Simulation summary

Compound, Symmetry, System, Method, Remark, Result, experimental value
Ba2Be2O(BO3)2, P-6c2, -, hybrid DFT (HSE06), -, theoretical band gap 5.56 eV, -
Ba2PO3N, Pnma, -, DFT (r2SCAN), -, bulk modulus 80 GPa, -
intermetallic Ca3ZnSn2, P4/mmm, -, SevenNet-l3i5 (machine-learned potential), -, formation energy -0.50 eV/atom, -
Ba3Bi2O6, P-1, electrons, r2SCAN with spin–orbit coupling, -, Seebeck coefficient at 900 K (doping 1e+18 per cm³) -749 μV/K; Seebeck coefficient at 900 K (doping 1e+19 per cm³) -550 μV/K; Seebeck coefficient at 900 K (doping 1e+20 per cm³) -352 μV/K; Seebeck coefficient at 900 K (doping 1e+21 per cm³) -158 μV/K, -
Mg2OS, Pmmn, mobile holes (h⁺), r2SCAN with spin–orbit coupling, -, Seebeck coefficient at 300 K (doping 1e+18 per cm³) 615 μV/K; Seebeck coefficient at 300 K (doping 1e+19 per cm³) 417 μV/K; Seebeck coefficient at 300 K (doping 1e+20 per cm³) 219 μV/K; Seebeck coefficient at 300 K (doping 1e+21 per cm³) 48 μV/K, -
HfNbCAs, P63mc, -, DFT (r2SCAN), -, shear modulus 134 GPa; Young's modulus 328 GPa; Poisson ratio 0.23; density 9.92 g/cm³; hydrostatic bulk modulus 198 GPa; universal anisotropy index 0.25, -
TaNbO2N2, C2/m, at 600 K, DFT (r2SCAN), -, frequency below which heat is carried (50%) 65 cm-1; frequency below which heat is carried (90%) 342 cm-1, -
intermetallic Rb2KGaBi2, Ibam, -, r2SCAN+rVV10, -, theoretical band gap 0.45 eV, -
intermetallic Sr2FeIr2, Immm, -, DFT (r2SCAN), -, field gradient Vzz (Sr) -9.13 ×10²¹ V/m²; field gradient's asymmetry (Sr) 0.74; quadrupole coupling size (Sr) 67.3 MHz; highest NQR line (Sr) 10.7 MHz; field gradient Vzz (Fe) -7.68 ×10²¹ V/m²; field gradient's asymmetry (Fe) 0.37, -
LaFeCo2, R-3m, -, r2SCAN with spin–orbit coupling, -, "orbital moments (spins along c, Fe) 0.057 μB; orbital moments (spins along c, Co) 0.064 μB; orbital moments (spins along a, Co) 0.072 μB", -
CdZn5SSe5, Cm, -, PET-OMAD-S (machine-learned potential), -, bulk modulus 61 GPa, -
CaPtGeSi2, I4mm, -, DFT (r2SCAN), -, permittivity at 633 nm (ε1) 0.75; permittivity at 633 nm (ε2) 13, -
Ge4TeSe3, R3m, -, r2SCAN with spin–orbit coupling, "The undoped crystal's own electrons and holes change the coefficient by 10 μV/K or more up to 10¹⁸ per cm³ at 300 K, up to 10¹⁹ at 600 K and up to 10²⁰ at 900 K, and the second set's often at heavier doping and lower temperature too. Those values hang on the gap, and on giving electrons and holes the same relaxation time. r2SCAN usually makes a gap too narrow. HSE06 gives these bands a gap of 0.21 eV", undoped conductivity over relaxation time (300 K) 0.14 ×10¹⁸ per Ω m s; undoped conductivity over relaxation time (600 K) 1.3 ×10¹⁸ per Ω m s; undoped conductivity over relaxation time (900 K) 3.7 ×10¹⁸ per Ω m s, -
hexagonal Rb3Sb, P6_3/mmc, -, r2SCAN+rVV10 shifted to the HSE06 gap, -, theoretical onset above band gap 0.21 eV; onset of direct absorption at 10 per μm 1.84 eV; direct absorption at 589 nm 28 per μm; efficiency of an ideal solar cell 0.5 μm thick by direct absorption 18.2 %, -
SrZnIn2Pb, I4mm, -, hybrid DFT (HSE06), -, density of states within about 0.4 eV of the Fermi level 0.277 states/eV per atom, -
barium indium gallium germanide Ba2In3Ga4Ge, P-4m2, -, DFT (r2SCAN), -, states at the Fermi level per eV per atom of its element (Ba 5d) 0.19; states at the Fermi level per eV per atom of its element (In 5s) 0.027; states at the Fermi level per eV per atom of its element (In 5p) 0.21; states at the Fermi level per eV per atom of its element (Ga 4s) 0.054; states at the Fermi level per eV per atom of its element (Ga 4p) 0.24; states at the Fermi level per eV per atom of its element (Ge 4s) 0.080, -
intermetallic Sr2Ir2In3, C2/m, -, DFT (r2SCAN), -, interband ε2 (3 eV) 12; interband ε2 (5 eV) 5.1, -
Bi2OS2, P4/nmm, "N_S defect, site 2c at 0.25 0.25 0.39, in the growth that favours it most", r2SCAN+rVV10 with HSE06 band edges, further charges may be stable, formation energy with Fermi level in mid gap 3.07 eV, -
intermetallic Ti2RuPt5, Pbam, -, DFT (r2SCAN), -, formation energy -0.86 eV/atom, -
BaTl2Se2O8, R-3m, -, DFT (PBEsol), -, bulk modulus 37 GPa, -
Ti0.47Zr0.27Al0.26 metallic glass, -, -, DFT (r2SCAN), a learned potential made the glass; some cells are partly ordered; this method failed its lab check, total thermal conductivity (100 K) 1.76 W/(m K); total thermal conductivity (150 K) 2.49 W/(m K); total thermal conductivity (200 K) 3.17 W/(m K); total thermal conductivity (250 K) 3.83 W/(m K); total thermal conductivity (400 K) 5.83 W/(m K); total thermal conductivity (500 K) 7.19 W/(m K), -
PNSe, P3_2, -, DFT (LDA), -, hole mass (harmonic mean over directions) 0.773 m_e; shear modulus (Hill average) 31.83 GPa; Young's modulus (Hill average) 78.20 GPa; elastic constant C11 79.49 GPa; elastic constant C12 26.17 GPa, -
tetragonal rutile VO2, -, -, DFT (r2SCAN), -, bulk modulus 242 GPa, "VO2 (monoclinic M1, P21/c): bulk modulus = 213 GPa (300 K, high-pressure powder XRD)"
K2Cu3Ge4SiO14, P-1, "temperature: 300, grain: 20", Boltzmann equation in r2SCAN+U, -, "mean width of the phonons, as a share of their frequency, at 300 K by the Boltzmann equation in r2SCAN+U 3.41 %; share of the lattice thermal conductivity that is tunnelling between modes at 300 K by the Boltzmann equation in r2SCAN+U 21.56 %", -
intermetallic RhAl2, Fm-3m, -, DFT (PBEsol), -, bulk modulus 134 GPa, -
Ga2Al2As2O9, Pbam, at 600 K, DFT (r2SCAN), -, median speed (heat carriers) 3.5 km/s, -
Pa-3 ZnSe2(100) on Amm2 BaTiO3(100), -, -, r2SCAN+rVV10, -, work of separation 0.476 J/m²; shortest distance across 2.76 Å; interface dipole -0.279 eV, -
magnesium tungsten molybdenum oxide Mg2WMoO6, P2_1/c, -, hybrid DFT (HSE06), -, theoretical least direct gap 1.42 eV, -
4H-SiC, -, N_C–F_C pair, hybrid DFT (HSE06), F_C–N_C(+4) may not be converged, net spin moment (charge +4) 0 μB, -
Rb2Cu2TiS4, P42/mcm, "interstitial H, in the growth that favours it most", r2SCAN with HSE06 band edges, further charges may be stable, formation energy with Fermi level in mid gap 1.90 eV, -
magnesium copper phosphide MgCuP, Pnma, -, DFT (r2SCAN), -, mean Bader basin volume (Mg) 5.7 Å³; mean Bader basin volume (Cu) 13.4 Å³; mean Bader basin volume (P) 24.9 Å³, -
Y5CuPb3, P63/mcm, -, DFT (r2SCAN), -, field gradient Vzz (Cu) -3.72 ×10²¹ V/m²; field gradient's asymmetry (Cu) 0.00; quadrupole coupling size (Cu) 19.8 MHz; highest NQR line (Cu) 9.89 MHz; field gradient Vzz (Pb) 24.2 ×10²¹ V/m²; field gradient's asymmetry (Pb) 0.14, -